First-principles data

compound  symmetry  case  method  remark  result  experimental value
ordered In0.5Al0.5P  #115  lattice parameters set to GaAlP2 values  GW (G0W0 from PBE)  -  calculated band gap 2.06 eV  In0.5Al0.5P (alloy, F-43m): smallest direct gap = 2.69 eV (film, 5 K)
Cu2Sb-type MnZnSb  -  -  r2SCAN  -  calculated density 7.28 g/cm3; E_coh per atom 2.42 eV per atom; density of states at the Fermi energy 0.418 per eV per atom  density = 7.11 g/cm³ (ZrSiSe type, refined occupancies Mn 0.889, Zn 0.942, X-ray diffraction)
hexagonal Ni2In  P63/mmc  -  PBE  -  mean atomic volume 14.2 Å³ per atom  volume = 13.56 Å³/atom (diffraction)
WMoCAl  #156  -  PBEsol  without LO-TO splitting  highest optical phonon frequency at Γ 673 cm⁻¹  -
CaIn2Te4  R-3m  -  r²SCAN+rVV10  -  energy separation to the next band at the valence band maximum 0.00 eV; smallest vertical gap to the next band up among states near the conduction band edge 0.84 eV; minimum splitting between the top two valence bands near the VBM 0.00 eV  -
SnSi2  #119  -  PBEsol  without LO-TO splitting  highest optical phonon frequency at Γ 434 cm⁻¹  -
KMnGe  #129  -  r2SCAN  -  magnetic moment 1.33 μB per atom  -
La4Lu  R-3m  -  r²SCAN+rVV10  -  magnetic moment 0.00 μB per atom  -
ordered Zr0.75Ti0.25C  #221  -  PBE  -  formation energy -0.86 eV per atom  -
Cs2BeSiS4  #5  -  PBE  -  formation energy -1.16 eV per atom  -
K2V(CN2)2N  #35  -  r2SCAN  -  magnetic moment 0.00 μB per atom  -
half-Heusler TiNiSi  -  +1.2% uniaxial deformation along [001]  PBEsol  -  frequency of the lowest Γ-point optical mode (negative values denote imaginary frequencies) 301.2 cm⁻¹; average lattice thermal conductivity at 300 K 35.27 W/(m·K); lattice thermal conductivity perpendicular to the c axis at 300 K 35.73 W/(m·K); phonon thermal conductivity along the c-axis at 300 K 34.37 W/(m·K); isotopically pure lattice thermal conductivity κ_pure at 300 K, averaged over x, y and z 40.26 W/(m·K)  -